{"formula": "FrTaCl6", "sg": "#148", "xc": "HSEsol", "theoretical least direct gap [eV]": 4.12, "theoretical band gap with spin-orbit coupling [eV]": 3.98, "density [g/cm³]": 4.19, "energy above competing phases [meV/atom]": 8}
{"formula": "LiMnBi", "sg": "#129", "xc": "hybrid DFT (HSE06)", "theoretical least direct gap [eV]": 1.22}
{"formula": "KIO2F2", "sg": "#29", "xc": "hybrid DFT (HSE06)", "theoretical least direct gap [eV]": 4.96}
{"formula": "Li3BiS3", "sg": "#129", "xc": "r²SCAN+rVV10", "theoretical least direct gap [eV]": 1.05}
{"formula": "Sn(IO3)4", "sg": "#2", "experiment": "band gap 3.96 eV", "xc": "r²SCAN+rVV10", "theoretical least direct gap [eV]": 3.51}
{"formula": "SiP2O7", "sg": "#14", "xc": "hybrid DFT (HSE06)", "theoretical least direct gap [eV]": 7.50}
{"formula": "Cs2NiO3", "sg": "Cmcm", "xc": "r²SCAN+rVV10", "theoretical least direct gap [eV]": 0.56}
{"formula": "Cd(SCN)2", "sg": "#12", "xc": "hybrid DFT (HSE06)", "theoretical least direct gap [eV]": 4.38}